Calculated properties

## Ni7 O21 Sr9 in R-3c
r2SCAN+U results
rms displacement of Sr along c at 298 K: 0.085 Å
Sr RMS displacement ⊥ c at 298 K: 0.078 Å
rms displacement of Ni along c at 298 K: 0.070 Å
Ni RMS displacement ⊥ c at 298 K: 0.072 Å
rms displacement of O along c at 298 K: 0.084 Å
O RMS displacement ⊥ c at 298 K: 0.090 Å

## At1 O6 Rh1 Sr1 in P312
PBEsol results
K0: 94 GPa

## LaY3Lu4O12 in Pm
HSEsol results
median optical transition energy: 10.34 eV

## NbV2S in Cmcm
r²SCAN results
Nb-4d N(EF) per eV per Nb atom: 0.76
V-3d N(EF) per eV per V atom: 1.24
S-3p N(EF) per eV per S atom: 0.058

## F5 K1 N2 O2 S1 in P21/m
r2SCAN+rVV10 results
monolayer thickness excluding van der Waals radii: 9.87 Å
bulk interlayer spacing: 10.33 Å
closest interlayer contact distance: 2.83 Å

## anticotunnite magnesium silicide
PET-OMat-S (machine-learned potential) results
formation energy per atom: -0.10 eV atom⁻¹
experiment: Mg2Si (Fm-3m): formation enthalpy = -67 kJ/mol

## Ag1 Pt2 Zr1 in P4/mmm
r²SCAN results
average Bader volume per Zr atom: 12.2 Å3
average Bader volume per Pt atom: 20.6 Å3
average Bader volume per Ag atom: 15.6 Å3

## NiCu in Pm-3m
PBEsol results
formation energy per atom: 0.09 eV atom⁻¹

## Ca1 Sn5 Sr2 in Cmcm
r²SCAN results
maximum ρλ over the transport axes: 52.3 ×10⁻¹⁶ Ω m²

## 3C-silicon carbide in F-43m, O_C-Vac_C
r²SCAN results
ΔE relative to the closest pair (lowest found, q = +2, d = 4.36 Å): 1.23 eV

## In2SnSe in I-42d, at 300 K
r2SCAN+rVV10 results
cutoff frequency for 50% of the phonon heat transport: 25 1/cm
cutoff frequency for 90% of the phonon heat transport: 71 1/cm

## Co1 O4 Sc2 in Fd-3m, at 300 K
r2SCAN+U results
frequency below which phonons contribute 50% of κL in 100 nm grains: 106 1/cm
frequency below which phonons contribute 90% of κL in 100 nm grains: 253 1/cm

## As4 S30 in P1
r2SCAN+D4 results
net magnetization: 0.00 μB per atom

## Hg1 Mg3 Se3 Te1 in P3m1, -1.2% biaxial strain in the (11-20) plane
HSE06 results
calculated lowest direct bandgap: 1.298 eV
strain energy: 1.630 meV per atom
average in-plane normal stress (+ tensile, − compressive): -0.744 GPa

## Ba1 Ca2 Zn2 in Cmmm
r²SCAN results
Zn–Zn nearest-neighbor distance: 2.61 Å
Ca–Zn nearest-neighbor distance: 3.10 Å
Ba–Zn nearest-neighbor distance: 3.53 Å

## VSnAs2 in Pmmn
r2SCAN+rVV10 results
calculated bandgap energy: 0.00 eV